Compound, Space group, System, Theory, Remark, Result, measured
O8 Pt4 Sr1, "R-3m, #166", -, DFT (PBEsol), -, lowest q = 0 optical phonon frequency ν_opt (minus sign if imaginary) -245.1 1/cm, -
O3 Ti1 V1(11-23) surface, "R3c, #161", -, DFT (r2SCAN), -, specific surface energy 1.63 J/m^2, -
Ce2 Cs2 Pu1 Se6, "C2/m, #12", -, r2SCAN+rVV10, -, magnitude of the Ce spin magnetic moment with spin-orbit coupling 0.75 μ_B; magnitude of the Pu spin magnetic moment with spin-orbit coupling 4.36 μ_B, -
ordered In0.25Ga0.75N, "P-4m2, #115", -, SCAN0, -, "computed direct gap Eg,dir 2.920 eV", "In0.25Ga0.75N (alloy, P63mc): band gap = 2.55 eV (film, 105 nm, 295 K, optical transmission)"
Ba1 Mg11 Zn1, "P-1, #2", "neutral Zn-on-Mg antisite defect (next to 2 Ba, 9 Mg and 1 Zn), 26-atom supercell, elemental reference states", vdW-DF3-opt1, doubtful: it includes the strain energy of another functional's geometry, E_f 0.02 eV, -
Ag2 Cd1 S2 Se2 Sn1, "Fmm2, #42", -, r2SCAN + spin-orbit coupling, "The undoped crystal's own electrons and holes change the coefficient by 10 μV/K or more up to 10¹⁹ per cm³ at 600 K and up to 10²⁰ at 900 K, and the second set's often at heavier doping and lower temperature too. Those values, of which some even have their sign reversed, hang on the gap, and on giving electrons and holes the same relaxation time. r2SCAN usually makes a gap too narrow. HSE06 gives these bands a gap of 0.91 eV", intrinsic conductivity per unit relaxation time (σ/τ) at room temperature 0.0021 ×10¹⁸ per Ω m s; intrinsic conductivity per unit relaxation time (σ/τ) at T = 600 K 0.16 ×10¹⁸ per Ω m s; intrinsic conductivity per unit relaxation time (σ/τ) at T = 900 K 0.81 ×10¹⁸ per Ω m s, -
melt-quenched amorphous Si3N2H5 (1.970 g/cm3), -, -, r2SCAN+rVV10, a learned potential made the glass, "cv (harmonic, 500 K) 1.36 J/(g K); cv (harmonic, 600 K) 1.49 J/(g K)", -
Ge2Sb2Se5, P-3m1, electrons, HSE06 + spin-orbit coupling, -, "Seebeck coefficient (1e+19 cm⁻³ doping, 300 K) -18 μV/K; Seebeck coefficient (1e+20 cm⁻³ doping, 300 K) -94 μV/K; Seebeck coefficient (1e+21 cm⁻³ doping, 300 K) -29 μV/K", -
AlxRu1−xP (x = 0.633), "F-43m, #216", disordered solid solution, DFT (r2SCAN), -, alloy formation energy relative to the end members 185.8 meV atom⁻¹; regular solution parameter Ω 1.600 eV per shared site; mass per unit volume 3.63 g/cm^3; (V − V_Vegard)/V_Vegard 0.7 %, -
"GaAs(110)/SrTiO3(110) heterointerface, coincidence cell 4", -, -, r2SCAN+rVV10 with HSE06 band edges, -, valence band offset (GaAs relative to SrTiO3) 2.14 eV; conduction band offset (GaAs relative to SrTiO3) 0.115 eV, "the interface of GaAs with SrTiO3: valence band offset = 2.5 eV (GaAs's edge is the higher, film, oxide grown by MBE, XPS), conduction band offset = 0.6 eV (in size, film, MBE oxide, XPS)"
FeRuSi2, P21, -, DFT (r2SCAN), -, atomic volume 12.3 Å^3/atom, -
Cd1 Mg1 S1 Se1, "P3m1, #156", -, DFT (PBEsol), -, "lowest q = 0 optical phonon frequency ν_opt (minus sign if imaginary) 47.73 1/cm; κl,avg (300 K) 9.039 W/(m·K); phonon thermal conductivity perpendicular to the c-axis at room temperature 9.249 W/(m·K); lattice thermal conductivity κL along c at room temperature 8.618 W/(m·K); lattice thermal conductivity (κxx + κyy + κzz)/3 at room temperature with one isotope per element 9.299 W/(m·K)", -
Cd3 Hg1 S2 Te2, "P3m1, #156", -, DFT (PBEsol), -, bulk modulus K 48 GPa, -
tetragonal Ta, "P-42_1m, #113", at T = 300 K, DFT (r2SCAN), "metallic, and in good metals electrons carry most of the heat; the lattice part leaves out scattering by electrons, so may be too high", Wiedemann–Franz electronic thermal conductivity at room temperature 3.7 W/(m·K); lattice thermal conductivity 8.2 W/(m·K); monoisotopic lattice thermal conductivity 8.2 W/(m·K); phonon thermal conductivity κph in grains of size 100 nm 5.3 W/(m·K); thermal diffusivity α (lattice only) 3.8 mm²/s; heat capacity at constant volume (Cv) 2.17 MJ/(m³ K); anharmonic phonon line width in % of frequency (heat-capacity-weighted average) 0.37, "Ta (bcc, Im-3m): thermal conductivity = 0.575 W/(cm K) (298 K)"
Fe1 Sc2 Zr1, "Imm2, #44", -, DFT (r2SCAN), -, resistivity–mean free path product along the worst axis 35.5 ×10⁻¹⁶ Ω m², -
Bi2 Cl1 S4 Sb1, "C2/m, #12", -, r2SCAN+rVV10, -, formation energy -0.53 eV atom⁻¹, -
Ca1 O8 Sn3 Zn1, "P6_3mc, #186", -, hybrid DFT (HSE06), -, computed smallest valence-to-conduction band separation at the same k-point 3.45 eV; computed Eg (with SOC) 3.45 eV, -
Ga1 Sb1 Sc2, "Cmcm, #63", -, WC, -, DOS within ~0.2 eV of EF 0.513 states/eV per atom, -
Cd1 Ga4 S1 Sb4, "R3m, #160", -, DFT (r2SCAN), -, computed bandgap energy 0.37 eV, -
Sb8Te9, R-3m, -, hybrid DFT (HSE06), -, computed bandgap energy 0.00 eV, -
Cs1 Os1 P2 Rh1, "I-4m2, #119", -, DFT (r2SCAN), -, electronic DOS at the Fermi energy 0.25 per eV per atom, -
Ga1 S6 Y3, "Cmc2_1, #36", H at an interstitial site, hybrid DFT (HSE06), -, (+1/-1) level relative to the valence band maximum 1.84 eV; (+1/-1) level's depth below the conduction band minimum 1.26 eV, -
La3 Mn1 Pt8, "R3m, #160", -, DFT (r2SCAN), -, resistivity–mean free path product along the worst axis 25.4 ×10⁻¹⁶ Ω m²; transport spin polarization Pt 8 %, -
Ir3 La2 Sn5, "Cmc2_1, #36", -, DFT (r2SCAN), -, formation energy -0.70 eV atom⁻¹, -
InAl2N3, Cc, -, SG4, doubtful: it includes the strain energy of another functional's geometry, formation energy -0.86 eV atom⁻¹, -
6H-perovskite Ba3ZrIr2O9, -, -, DFT (r2SCAN), -, Ba 5d PDOS at EF (states/eV/Ba atom) 0.004; Zr 4d PDOS at EF (states/eV/Zr atom) 0.015; Ir 5d PDOS at EF (states/eV/Ir atom) 0.21; O 2p PDOS at EF (states/eV/O atom) 0.039, -
Au1 Ga1 Ti1, "F-43m, #216", -, DFT (r2SCAN), -, bulk modulus K 132 GPa, -
B2 Ba2 K1 Na1 O6, "C2/m, #12", -, DFT (r2SCAN), -, energy separation ΔE to the next valence band 0.11 eV, -
Cu1 Fe4 Rh5, "P4/mmm, #123", -, DFT (r2SCAN), -, "per-atom electron population of the occupied Fe(3d) states 6.4; iron 3d band centre (filled states only, Fermi level at zero) -3.94 eV; per-atom electron population of the occupied Rh(4d) states 8.4; rhodium 4d band centre (filled states only, Fermi level at zero) -3.00 eV; per-atom electron population of the occupied Cu(3d) states 9.7; copper 3d band centre (filled states only, Fermi level at zero) -2.40 eV", -
Mn1 Pd5 Si1, "P4/mmm, #123", -, DFT (r2SCAN), -, atomic volume 15.0 Å^3/atom, -
Co1 Pd3, "P4/mmm, #123", -, hybrid DFT (HSE06), -, lowest q = 0 optical phonon frequency ν_opt (minus sign if imaginary) 93.55 1/cm, -
Al6 As5 Sb1, "P-4m2, #115", -, TASK, doubtful, harmonic average of the effective mass of holes over crystal directions 0.348 m0, -